Computed values

Formula & Symmetry & Case & Theory & Remark & Calculated band gap [eV] & measured \\
\hline
RbIn$_2$AcCl$_6$ & R3 & - & DFT-HSE06 & - & 4.15 & - \\
rhombohedral RbK2BiBr6 & R3 & - & DFT-HSE06 & - & 4.56 & - \\
Cs$_3$HSe$_2$O$_8$ phase III & - & - & DFT-HSE06 & - & 6.07 & - \\
Ca$_2$Mg(BO$_3$)$_2$ & C2/m & - & DFT-HSE06 & - & 6.26 & - \\
C$_7$H$_{12}$INO & P$\bar{1}$ & - & DFT-HSE06 & - & 4.57 & - \\
AgTl3P2Se2 & P-4m2 & on the lattice of AgIn3P2Se2 & DFT-HSE06 & doubtful: the run may have ended in a false, metastable or unconverged electronic or spin state & 0.16 & - \\
Y$_3$Sc$_3$AsS$_5$ & Cm & - & DFT-HSE06 & - & 0.00 & - \\
RbTlSr2I6 & R3 & - & r²SCAN+rVV10 & - & 4.08 & - \\
Mg$_4$FeO$_5$ & P$\bar{1}$ & - & r²SCAN+U & - & 2.43 & - \\
Ca$_2$WTiO$_6$ & C2/m & - & HISS & - & 0.00 & - \\
CoCu$_6$ & R$\bar{3}$ & - & optB88-vdW & - & 0.00 & - \\
Ba$_2$BiPaS$_6$ & C2/m & - & r²SCAN+rVV10 & - & 2.04 & - \\
Cs$_2$K$_2$IrO$_6$ & C2/m & - & DFT-HSE06 & - & 1.41 & - \\
Al$_4$GeO$_8$ & C2/m & - & DFT-HSE06 & - & 5.95 & - \\
Rb$_2$Y$_2$HfS$_6$ & C2/m & - & DFT-HSE06 & - & 3.00 & - \\
La$_{12}$AlGe$_5$ & Immm & - & DFT-r2SCAN & - & 0.00 & - \\
PbMgSSe & R3m & at 4 GPa & DFT (LDA) & doubtful: the gap is so narrow that the bands may be crossed or inverted & 0.03 & - \\
(NH$_4$)$_3$NaLiAl$_7$TiF$_{30}$ & P1 & - & DFT-HSE06 & - & 5.39 & - \\
Ca$_2$HfZrSb$_4$ & P2/m & - & DFT-HSE06 & - & 0.00 & - \\
NaCaAs & F$\bar{4}$3m & - & r²SCAN+rVV10 & - & 2.09 & - \\
wurtzite BeTe & - & - & DFT-HSE06 & - & 2.92 & BeTe (F-43m): band gap = 2.8 eV \\
NbI$_5$ & P$\bar{1}$ & - & r²SCAN-L & - & 0.94 & NbI5 (phase not stated): band gap = 1.0 eV \\
CrCl3 & C2/m & on the r2SCAN+U+rVV10 structure & HISS & - & 4.70 & optical gap = 3.1 eV (monoclinic layered, optical transmission) \\
KBaAs & F$\bar{4}$3m & - & N12-SX & - & 1.62 & - \\